Computed values

Crystal & Symmetry & Case & observed & Method & Remark & Result \\
\hline
Hf3ZrO8 & P1 & v(O)^×, lattice site 1a (0.81 0.25 0.7), μ_O at the O-rich limit & - & DFT (r2SCAN) & - & E_form 6.5 eV \\
Y2Rh4Pt2B & I4/mmm & - & - & DFT (r2SCAN) & - & Im ε_inter at ħω = 3 eV 16; Im ε_inter at ħω = 5 eV 10 \\
ErCr2Si2 & I4/mmm & - & - & DFT (r2SCAN) & - & DOS(EF) 0.42 per eV per atom \\
Mg2Cd2SeTe3 & Fmm2 & - & - & mBJ & - & electron effective mass m* 0.20 m_0 \\
Y5Al3C4 & P4/mbm & - & - & DFT (r2SCAN) & - & SC transition temperature (mu star = 0.10) 1.9 K; SC transition temperature (mu star = 0.16) 0.37 K \\
MgCu2 & Fd-3m & - & formation enthalpy -38.09 kJ/mol (calorimetry) & BEEF-vdW & - & formation enthalpy -0.1 eV atom⁻¹ \\
Mg3Cd5Sb8 & P1 & - & - & hybrid DFT (HSE06) & - & calculated band gap Eg 0.8 eV \\
Cs2AgSb & Cmcm & - & - & r2SCAN+rVV10 shifted to the HSE06 gap & - & n∞ 2.59; electronic dielectric constant 6.73; refractive index at 589 nm 3.34; birefringence Δn at long wavelengths 0.371; double refraction for 589 nm light 1.027; direct absorption onset at α = 1 μm⁻¹ 1.96 eV \\
CsPtAg & P4_2/mmc & - & - & DFT (r2SCAN) & - & density 6.07 g/cc; energy above the convex hull of competing phases 689 meV per atom; E_coh 2.53 eV atom⁻¹; total density of states (TDOS) at EF 0.93 per eV per atom \\
Pd5Sn & C2 & constrained to the Ag5Sn lattice & - & DFT (r2SCAN) & - & minimum optical phonon frequency ω_min at the Γ point (imaginary modes negative) 26.66 cm^-1 \\
Sr2HfZrSb4 & P2/m & constrained to the Ca2HfZrSb4 lattice & - & DFT (PBEsol) & - & calculated band gap Eg 0.0 eV \\
Y2ScPtAu2In3 & Amm2 & - & - & DFT (r2SCAN) & - & Im ε_inter at ħω = 3 eV 13; Im ε_inter at ħω = 5 eV 7.3 \\
Sr2Au5Al3 & Ibam & - & - & DFT (r2SCAN) & - & ωp 3.88 eV; √⟨v_F²⟩ 5.79 ×10⁵ m/s; bulk resistivity × electron mean free path 20.5 ×10⁻¹⁶ Ω m²; ωp,min 3.53 eV; largest principal plasma frequency 4.32 eV; ρ × λ (best axis) 16.4 ×10⁻¹⁶ Ω m² \\
Ca2Rh5B4 & Fmmm & - & - & DFT (r2SCAN) & - & temperature coefficient of resistivity at 300 K 0.42 % per K; resistivity ρ at T = 77 K 4.9 μΩ-cm; 8 nm wire resistivity at 300 K along the best of three axes 59 μΩ-cm; current-weighted electron mean free path at 300 K 6.0 nm; transport relaxation time τtr (Drude model, 300 K) 8.9 fs; Wiedemann–Franz estimate of κe at T = 300 K 17 W/m·K \\
FrFe2Cl6 & C2 & - & - & r2SCAN+U+rVV10 shifted to the HSE06 gap & - & n∞ 1.74; electronic dielectric constant 3.02; refractive index at 589 nm 1.80; birefringence Δn at long wavelengths 0.030; double refraction for 589 nm light 0.052; direct absorption onset at α = 1 μm⁻¹ 2.59 eV \\
CaSnTe2 & P4/mmm & - & - & MS-PBEl & doubtful: the gap is so narrow that the bands may be inverted & directionally averaged hole effective mass (harmonic mean) 0.037 m_0 \\